{"compound": "cubic La2Zr2O7 (lanthanum zirconate)", "space_group": "No. 227", "method": "vdW-DF-cx", "isotropic shear modulus [GPa]": 86.8, "isotropic Young's modulus [GPa]": 222, "isotropic Poisson's ratio": 0.279, "elastic constant C11 [GPa]": 275, "elastic constant C12 [GPa]": 114, "elastic constant C13 [GPa]": 114, "measured": "shear modulus 94.2 GPa (pyrochlore, ceramic, 298 K, fully dense value, ultrasonic pulse-echo), Young's modulus 239 GPa (powder), Poisson's ratio 0.28"}
{"compound": "hexagonal Re2C", "space_group": "No. 194", "method": "revPBE", "isotropic shear modulus [GPa]": 261, "isotropic Young's modulus [GPa]": 641, "isotropic Poisson's ratio": 0.228, "elastic constant C11 [GPa]": 711, "elastic constant C12 [GPa]": 216, "elastic constant C13 [GPa]": 195}